Experimental results

C7H7N3O3 (Pmn21, Z = 2, 100 K, diffraction) | measured | unit cell volume 401.5 Å³, or 10.04 Å³ per atom
AlPt3 (GaPt3 type, P4/mbm, Z = 4, powder XRD with LaB6 standard) | measured | unit cell volume 233.1 Å³, or 14.57 Å³ per atom
Th2Fe17 (R-3m, hexagonal axes, 57 atoms per cell, powder, X-ray diffraction) | measured | unit cell volume 793.8 Å³, or 13.93 Å³ per atom
TlI (B2, Pm-3m, 2 atoms per cell, red high-temperature modification) | measured | unit cell volume 73.56 Å³, or 36.78 Å³ per atom
Na5AlO4 (Pbca, 80 atoms per cell, diffraction) | measured | unit cell volume 1063 Å³, or 13.29 Å³ per atom
MgTi2O5 (Cmcm, Z = 4, diffraction) | measured | unit cell volume 363.9 Å³, or 11.37 Å³ per atom
LiGa (Fd-3m, Z = 8, diffraction) | measured | unit cell volume 237.8 Å³, or 14.86 Å³ per atom
KBF4 (cubic, F-43m, Z = 4, high-temperature phase, above 278 C) | measured | unit cell volume 382.7 Å³, or 15.94 Å³ per atom
W10O29 (P2/m, 78 atoms per cell, diffraction) | measured | unit cell volume 1066 Å³, or 13.67 Å³ per atom
LiY2Ti2S2O5 (Immm, 24 atoms per cell, diffraction) | measured | unit cell volume 334.9 Å³, or 13.95 Å³ per atom
TlInS2 (P63/mmc, 8 atoms per cell, diffraction) | measured | unit cell volume 189 Å³, or 23.63 Å³ per atom
BaZrF6 (Cmme, 32 atoms per cell, 293 K, diffraction) | measured | unit cell volume 480.7 Å³, or 15.02 Å³ per atom
Si (diamond cubic, Fd-3m, 8 atoms per cell, 5 K, literature lattice parameter and thermal expansion data) | measured | unit cell volume 160.1 Å³, or 20.01 Å³ per atom
CaZn2Ge2 (I4/mmm, 10 atoms per cell, diffraction) | measured | unit cell volume 192.3 Å³, or 19.23 Å³ per atom
Ce2RhIn8 (P4/mmm, Z = 1, powder X-ray diffraction of In-flux-grown crystals) | measured | unit cell volume 266.5 Å³, or 24.22 Å³ per atom
Sr2NiMoO6 (I4/m, 20 atoms per cell, 295 K, neutron powder diffraction) | measured | unit cell volume 243 Å³, or 12.15 Å³ per atom
NaTaO3 (perovskite, Pm-3m, Z = 1, cubic perovskite cell) | measured | unit cell volume 58.86 Å³, or 11.77 Å³ per atom
Au2HfIn (Cu2AlMn type, Fm-3m, Z = 4, major phase of a two-phase alloy; Heusler ordering not confirmed, X-ray powder diffraction) | measured | unit cell volume 276.4 Å³, or 17.28 Å³ per atom
YbAlB4 (Pbam, Z = 4, 298 K, diffraction) | measured | unit cell volume 238.2 Å³, or 9.93 Å³ per atom
ZnSe (wurtzite, P63mc, 4 atoms per cell) | measured | unit cell volume 90.58 Å³, or 22.64 Å³ per atom
Cr2Ti (MgZn2 type (C14), P63/mmc, 12 atoms per cell, high-temperature phase) | measured | unit cell volume 167.7 Å³, or 13.98 Å³ per atom
EuHBr (matlockite type (PbFCl), P4/nmm, 6 atoms per cell, single crystal, single-crystal X-ray diffraction) | measured | unit cell volume 127.1 Å³, or 21.19 Å³ per atom
CaSn2F6 (P-1, 18 atoms per cell, diffraction) | measured | unit cell volume 301.2 Å³, or 16.73 Å³ per atom
TiCo (Pm-3m, 2 atoms per cell, powder, X-ray diffraction) | measured | unit cell volume 26.62 Å³, or 13.31 Å³ per atom